Simulation summary

Crystal & Symmetry & System & Method & Remark & Result & experimental value \\
\hline
Ca3AlO & Pm-3m, no. 221 & - & SOGGA & - & density of electronic states g(E) within roughly 0.2 eV on either side of the Fermi level 0.701 states/eV per atom & - \\
TiNbSnC & P63mc, no. 186 & - & r2SCAN & - & DOS at the Fermi level (SOC included) 0.60 per eV per atom & - \\
UAsS & I4/mmm, no. 139 & - & HSE06 & - & magnetic moment per atom 0.90 μ_B/atom & UAsS (P4/nmm): saturation moment per atom 0.39 μB (4.2 K, spontaneous moment from easy-axis magnetisation) \\
Ca3Ir4Ge4(110) slab & I-43m, no. 217 & terminated by CaIr2Ge2 over Ir & r2SCAN & - & work function Φ 3.89 eV & - \\
Y4RuNi3 & I4/mmm & I4/mmm order with 42% unlike pairs & PBEsol & - & formation energy from the elements -0.34 eV atom⁻¹ & - \\
B3PSb2 & P3m1, no. 156 & - & r2SCAN & - & lowest q = 0 optical phonon frequency ν_opt (minus sign if imaginary) 62.23 cm⁻¹ & - \\
Ba4AsPO & Cmcm, no. 63 & holes in the valence band & HSE06+SOC & - & S (900 K, doping 1e+18 cm⁻³) 662 μV/K; S (900 K, doping 1e+19 cm⁻³) 470 μV/K; S (900 K, doping 1e+20 cm⁻³) 284 μV/K; S (900 K, doping 1e+21 cm⁻³) 136 μV/K & - \\
HfMn4P2 & P42/mnm, no. 136 & - & r2SCAN & - & V/N 12.9 A^3/atom & - \\
BaCaIr2Ge6 & Amm2 & at 9 GPa & PBEsol & - & V/N 18.5 A^3/atom & - \\
Ba2Cu2Cd2S5 & C2/m, no. 12 & uniaxial [001] strain of -1% & r2SCAN & - & lowest q = 0 optical phonon frequency ν_opt (minus sign if imaginary) 41.68 cm⁻¹; direction-averaged optical dielectric constant 6.218; direction-averaged n(0) 2.494 & - \\
Y5PdS4 & C2/m, no. 12 & - & r2SCAN & - & compression modulus 87 GPa & - \\
PtP2O6 & Pmna, no. 53 & n-type conduction & HSE06+SOC & - & maximum power factor per unit relaxation time (PF/τ) at 300 K 10 ×10¹⁰ W/(m K² s); maximum power factor per unit relaxation time (PF/τ) at 600 K 15 ×10¹⁰ W/(m K² s); maximum power factor per unit relaxation time (PF/τ) at 900 K 16 ×10¹⁰ W/(m K² s) & - \\
Ho2Pt9Ge3 & C2/c, no. 15 & neutral Ho monovacancy & r2SCAN & 4f moments left out & change in net magnetic moment per vacancy 0.00 μB & - \\
C15 LaIr2 & - & - & r2SCAN & - & Raman shift Δν̃ of the most intense peak 128 cm⁻¹ & - \\
CsLiAc2Se4 & Cmcm & - & r²SCAN+rVV10 & - & EFG Vzz (Cs) -2.86 ×10²¹ V/m²; (Vxx − Vyy)/Vzz at the Cs site 0.20; Cs quadrupolar coupling magnitude 0.237 MHz; highest Cs NQR frequency 0.051 MHz; EFG Vzz (Li) -0.054 ×10²¹ V/m²; (Vxx − Vyy)/Vzz at the Li site 0.27 & - \\
CsAg3ZrTe4 & P21/m & - & r²SCAN+rVV10 & - & EFG Vzz (Cs) -1.39 ×10²¹ V/m²; (Vxx − Vyy)/Vzz at the Cs site 0.04; Cs quadrupolar coupling magnitude 0.115 MHz; highest Cs NQR frequency 0.025 MHz; EFG Vzz (Zr) -0.50 ×10²¹ V/m²; (Vxx − Vyy)/Vzz at the Zr site 0.32 & - \\
gamma-germanium monotelluride & - & - & r²SCAN+rVV10 & - & energy above the ground-state hull 42 meV atom⁻¹; E_coh per atom 3.31 eV atom⁻¹; D_calc 6.22 g/cm^3; formation enthalpy with spin-orbit coupling -0.019 eV atom⁻¹ & GeTe (R3m): cohesive energy 589 kJ/mol, or 3.05 eV per atom (heats of formation), formation enthalpy -33.5 kJ/mol; GeTe (rhombohedral, R3m): density 6.19 g/cm³ \\
MgZn4O5 & P3m1, no. 156 & H interstitial, growth conditions most conducive to defect formation & r²SCAN with HSE06 band edges & - & charge-state +1 formation energy (EF at the VB maximum) -0.66 eV; charge-state 0 formation energy (EF at the VB maximum) 2.02 eV; charge-state -1 formation energy (EF at the VB maximum) 5.31 eV & - \\
TiCrRuAl & F-43m, no. 216 & - & r2SCAN & - & n(Ti 3d) per atom summed over filled states 2.9; normalized first moment of the occupied Ti 3d projected density of states about the VBM -2.26 eV; n(Cr 3d) per atom summed over filled states 5.0; normalized first moment of the occupied Cr 3d projected density of states about the VBM -2.53 eV; n(Ru 4d) per atom summed over filled states 7.5; normalized first moment of the occupied Ru 4d projected density of states about the VBM -2.73 eV & - \\
KNaTeO3·3H2O & P31c, no. 159 & - & r2SCAN & signs depend on the cell's orientation & second-harmonic generation coefficient d33 -0.74 pm/V; second-harmonic generation coefficient d31 -0.15 pm/V; second-harmonic generation coefficient d11 0.05 pm/V & - \\
Sr2CaReO6 & P21/c & - & r2SCAN & - & magnetic polarization J 0.085 T; spin polarization of the density of states at the Fermi level 100 % & - \\
AgZr6Al & P4/mmm, no. 123 & - & HSE06 & - & calculated bandgap 0.00 eV & - \\
Sc2In2BN5 & R3m, no. 160 & - & DD-r²SCANH & - & calculated bandgap 1.93 eV & - \\
Ti36SnSi17N18 & P-6m2 & - & r2SCAN & - & formation energy from the elements -1.30 eV atom⁻¹ & - \\
K2LiCuCl6 & P21/c, no. 14 & - & r²SCAN+rVV10 shifted to the HSE06 gap & - & calculated absorption edge offset above Eg 0.09 eV; direct-transition absorption onset at α = 10 × 10⁴ cm⁻¹ 1.90 eV; direct optical absorption coefficient α at λ = 589 nm 58 per μm; ideal PCE at 0.5 μm absorber thickness (direct transitions only) 28.7 % & - \\
Cs4Ni3F10 & Cmce, no. 64 & - & r²SCAN+U and HSE06 & - & ε(0) 6.7 & - \\
SrCr3Ga5 & P-3m1, no. 164 & - & r2SCAN & - & maximum atomic magnetic moment μ_max 3.49 μB; magnetic polarization J 0.00 T; magnitude of the spin polarisation P at the Fermi energy 0.00 %; min(E_non-FM) − EFM -256 meV per magnetic atom & - \\
RbSnP2S7 & C2 & - & r²SCAN+rVV10 shifted to the HSE06 gap & - & calculated absorption edge offset above Eg 0.20 eV; direct-transition absorption onset at α = 10 × 10⁴ cm⁻¹ 0.71 eV; direct optical absorption coefficient α at λ = 589 nm 1.6 per μm; ideal PCE at 0.5 μm absorber thickness (direct transitions only) 4.7 % & - \\
magnesium hafnate (MgHfO3) & R3c, no. 161 & holes in the valence band & HSE06+SOC & - & S (600 K, doping 1e+18 cm⁻³) 830 μV/K; S (600 K, doping 1e+19 cm⁻³) 632 μV/K; S (600 K, doping 1e+20 cm⁻³) 434 μV/K; S (600 K, doping 1e+21 cm⁻³) 244 μV/K & - \\
LaNi5Al7 & Imm2 & - & r2SCAN & - & CIELAB lightness L* 76; colour parameter a* 2; CIELAB b* -2; C* 3 & - \\
Tl3PmBi2S6 & C2/m & - & r²SCAN+rVV10 & - & mh* (13° from c) 0.77 m₀; hole eff. mass (13° from bc-plane normal) 1.0 m₀; b-axis hole effective mass 1.1 m₀ & - \\
Rb8Pd3PtGe4O16 & P-4, no. 81 & - & r2SCAN & - & V/N 21.1 A^3/atom & - \\